| Compound | Symmetry | System | Theory | Remark | Result | observed |
|---|---|---|---|---|---|---|
| VB2 (vanadium diboride) | P6/mmm | using the TaB2 cell parameters | DFT-PBE | without LO-TO splitting | top zone-centre optical mode 779 cm⁻¹ | - |
| Bi2SnTe4 | R-3m | - | r2SCAN, of the electrons alone, at long wavelengths | - | birefringence 0.976; optical refractive index 5.427 | - |
| AgCd | Pm-3m | - | DFT-PBE | - | volume 19.4 A^3/atom | volume = 18.46 Å³/atom (diffraction) |
| Ni3MnO4 | Cmmm | - | a learned potential, quasi-harmonic to first order, on a structure that the potential relaxed and DFT didn't | - | average linear thermal expansion coefficient at 300 K (machine-learning potential) 10.1 ppm/K; linear thermal expansivity α averaged over 300–1000 K with a machine-learned force field 11.7 ppm/K; mean Grüneisen constant at 300 K using a machine-learned force field 1.65; (∂P/∂T)_V at 300 K from a machine-learned interatomic potential 5.92 MPa/K; MLIP-predicted coefficient of thermal expansion αa at 300 K 9.6 ppm/K; coefficient of thermal expansion in the b direction at 300 K calculated with a machine learning interatomic potential 10.5 ppm/K | - |
| r-BN | R3m | - | vdW-DF-C09 | - | theoretical smallest valence-to-conduction band gap at the same k-point 4.584 eV | BN (hexagonal (h-BN), P63/mmc): smallest direct gap = 6.45 eV (film, doped, 300 K, photocurrent excitation spectroscopy) |
| Cu2HgSiS4 | I-4 | - | hybrid DFT (HSE06) | - | theoretical min. direct gap 1.99 eV | - |
| ThRu3Be2 | P6/mmm | - | DFT-PBEsol | - | net magnetization 0.00 μ_B/atom | - |
| InBr3 (indium(III) bromide) | C2/m | two-dimensional (2D) nanosheet, 1 layer thick | PBE+D3(BJ) | - | surface IP 7.26 eV | - |
| MgGeN2 (magnesium germanium nitride) | P3m1 | +3% biaxial strain in (0001), no Poisson relaxation | DFT (r2SCAN) | - | strain energy per atom 23.01 meV per atom; direction-averaged in-plane stress σip (positive for tension) 9.801 GPa | - |
| Hf3CN2 | I4/mmm | - | DFT-PBE | - | lattice parameter a 3.227 Å; c-axis lattice parameter 13.79 Å | - |
| Rb3NiO2(O2)2 | P-1 | - | r2SCAN+U | - | theoretical min. direct gap 0.78 eV | - |
| CsCl-type cobalt aluminide | - | under uniaxial strain of +2% in the [001] direction | DFT-PBEsol | - | out-of-plane (c-axis) ρλ product 12.69 10⁻¹⁶ Ω m²; strain energy per atom 3.231 meV per atom; σ (uniaxial, tension positive) 3.971 GPa | - |
| SnMoS4 | - | two-dimensional (2D) nanosheet | rSCAN | - | density of states within about 0.2 eV of the Fermi energy 0.355 states/eV per atom | - |
| MnWBr5 | C2/m | - | r2SCAN+U+rVV10 | - | mass density 5.03 g/cc; formation energy with respect to competing phases 55 meV per atom | - |
| wurtzite aluminum nitride | - | - | PBE+D3(BJ) | - | theoretical band gap 4.18 eV | band gap = 6.2 eV (adamantine, 300 K) |
| fcc MoH | - | - | linear response in PBEsol | - | λ 0.84 | - |